Computed values

With r²SCAN, we obtain for SrMg2Ti2O7 [Imm2] (remark: doubtful: two programs disagree under PBEsol) a lowest zone-center optical phonon frequency (negative if imaginary) of -130.5 cm⁻¹.
Calculations on the Co-Ru-Ir compound CoRuIr2 [I4/mmm, tetragonal] with r²SCAN yield an unscreened plasma energy of the conduction electrons of 7.15 eV, a lowest bare plasma energy over all polarisations of 6.10 eV, a localised surface plasmon Q factor (−ε_1/ε_2) for 633 nm light of 0.26, a solar absorptance α_s (opaque) of 26 %, a luminous transmittance T_lum for a 10 nm thin film of 7 % and a spectral width of the indefinite-permittivity range of 0.00 eV.
With r2SCAN with HSE06 band edges, we obtain for interstitial O in Ba2CaPd3O6 [Fmmm] (in the growth that favours it most) a formation energy at the VBM for charge state -1 of 2.81 eV and a formation energy at the VBM for charge state -2 of 4.61 eV.
With PBEsol, we obtain for rocksaline MgMoN2 (+2.4% biaxial strain in the (11-20) plane, other dimensions held) a lowest zone-center optical phonon frequency (negative if imaginary) of 106.8 cm⁻¹.
Calculations on the Nb-Co-Fe compound NbCo2Fe [P4/mmm, tetragonal] with PBEsol (remark: not the ground state; without LO-TO splitting) yield a top zone-centre optical mode of 275 cm⁻¹.
With r2SCAN+rVV10, we obtain for Ag4I3Br [I-42m] a m* of holes parallel to the (001) plane of 0.92 m0 and an effective hole mass along the crystallographic c axis of 0.93 m0.
With r²SCAN, we obtain for the Sr-Cu-Zn compound Sr3Cu3Zn2 [Cmcm, orthorhombic] a 4d-projected local density of states at the Fermi level per eV per strontium atom of 0.66, a 3d-projected local density of states at the Fermi level per eV per copper atom of 0.061 and a 3d-projected local density of states at the Fermi level per eV per zinc atom of 0.006.
Calculations on Sc2ZrP2 [P4/mbm] with r²SCAN (remark: metallic, and in good metals electrons carry most of the heat) yield a bulk-to-shear modulus ratio of 1.44, a longitudinal acoustic velocity of 6.84 km s⁻¹, a transverse acoustic velocity of 4.11 km s⁻¹, an average acoustic velocity of 4.54 km s⁻¹, a Θ_D of 514 K and a minimum phonon thermal conductivity of 1.2 W/mK.
With PET-OMat-S+D3(BJ) (machine-learned potential), we obtain for gallium bromide (GaBr2) [C2/m, monoclinic] a highest Γ-point phonon frequency of the simulation cell of 308.0 cm⁻¹.
With DD-RSH-CAM, we obtain for scandium niobium oxide (ScNbO4) [C2/c, monoclinic] a computed minimum vertical band gap of 5.964 eV. Experiment gives ScNbO4 (P2/c) an optical gap of 4.8 eV (from a fit with excitons, not a Tauc plot, at room temperature, by diffuse reflectance, on a powder).
Calculations on Na2ZnTiO4 [I-4] with r²SCAN yield an E_hull of 30 meV/atom, an atomisation energy per atom of 4.83 eV per atom and a crystallographic density D_x of 3.41 g cm⁻³.
With SevenNet-0 (machine-learned potential), we obtain for ordered Sr0.5Ca0.5AuGa [P-3m1, trigonal] (+1.5% uniaxial strain along [1-100]) a lowest zone-center optical phonon frequency (negative if imaginary) of 42.80 cm⁻¹.
With HSEsol, we obtain for the Zr-Nb-Mo compound ZrNbMo4 [P-3m1, trigonal] a bulk modulus B_0 of 230 GPa.
With HSE06+SOC, we obtain for holes in scandium platinum silicide (Sc2Pt3Si2) [Pbam, orthorhombic] a peak thermoelectric power factor per relaxation time at 300 K of 1.5 ×10¹⁰ W/(m K² s), a peak thermoelectric power factor per relaxation time at 600 K of 3.7 ×10¹⁰ W/(m K² s) and a peak thermoelectric power factor per relaxation time at 900 K of 4.4 ×10¹⁰ W/(m K² s).
With r²SCAN, we obtain for He migration by the interstitial mechanism in WSe2 [P63/mmc] (bulk 2H, charge 0) a ΔE_m for migration in the (0 0 1) plane of 0.91 eV.
Calculations on chromium molybdenum fluoride (CrMoF6) [R-3, rhombohedral] with r2SCAN+U yield a m* of holes parallel to the (001) plane of 18 m0 and an effective hole mass along the crystallographic c axis of 7.6 m0.
Calculations on Au2AgCu [Cmmm] with HSE06 yield a density of states N(E) averaged over approximately E_F ± 0.2 eV of 0.244 states/eV per atom and a mean magnitude of the group velocity on the Fermi surface of 12.91 10⁵ m/s.
Calculations on Nb2PS10 [P21212] with r2SCAN+rVV10 yield a bulk modulus B_0 of 17 GPa.
With r²SCAN, we obtain for niobium sulfide (NbS) [P-6m2, hexagonal] an average Nb Bader charge of 1.25 e and an average S Bader charge of -1.25 e.
With r2SCAN+rVV10, we obtain for magnesium beryllium sulfide (MgBeS2) [Pmn21, orthorhombic] an atomic volume of 15.9 Å³ per atom.
Calculations on the Nb-Ta-Ga compound NbTaGa [P63/mmc, hexagonal] with SevenNet-0 (machine-learned potential) yield an elastic tensor component C44 of 16.75 GPa, a highest Γ-point phonon frequency of the simulation cell of 218.3 cm⁻¹, a Poisson's ratio (Voigt–Reuss–Hill average) of 0.434, a speed of sound (longitudinal, polycrystalline) of 4.223 km s⁻¹, a polycrystalline transverse sound velocity of 1.437 km s⁻¹ and an elastic-constant Debye temperature T_D of 188.6 K.
Calculations on cobalt titanium telluride (CoTi2Te5) [P3m1, trigonal] with r2SCAN+rVV10 yield an E_form of -0.62 eV per atom.
Calculations on Sc9Ni5Ge8 [Immm] with r²SCAN yield a 3d orbital population per Sc atom (occupied states) of 1.9, a mean energy of the filled scandium 3d states measured from the Fermi level of -1.89 eV, a 3d orbital population per Ni atom (occupied states) of 8.9, a mean energy of the filled nickel 3d states measured from the Fermi level of -2.09 eV, a 4s orbital population per Ge atom (occupied states) of 1.4 and a mean energy of the filled germanium 4s states measured from the Fermi level of -9.09 eV.
With r2SCAN+rVV10, we obtain for hexagonal Zr5Si3(10-10) on top of half-Heusler YNiSb(110) (remark: this method failed a lab check: work of separation) a work of separation of 2.76 J/m².